First-principles data

1. WCdCa2O6 (#146): r2SCAN density 5.98 g/cm³, energy above competing phases 32 meV/atom, cohesive energy 5.64 eV/atom
2. SnGe3HfSiN8 (#6), ε = +1.5% along [100], all other strain components zero: PBE electron effective mass 0.27 m_e
3. ZnGaSiN3 (Cc): HSE06 theoretical band gap 4.26 eV
4. CrO2Cl2 (Fmm2): PBE formation energy -1.28 eV/atom
5. ZnLa (#221): PBEsol volume 25.1 Å³/atom [measured: volume = 26.37 Å³/atom (diffraction)]
6. Sn2Ir (#225): PBEsol formation energy -0.31 eV/atom
7. Th3B2C3 (P2/m): r2SCAN volume 16.2 Å³/atom
8. GeCl2F2 (#215): HSE06 theoretical band gap 5.49 eV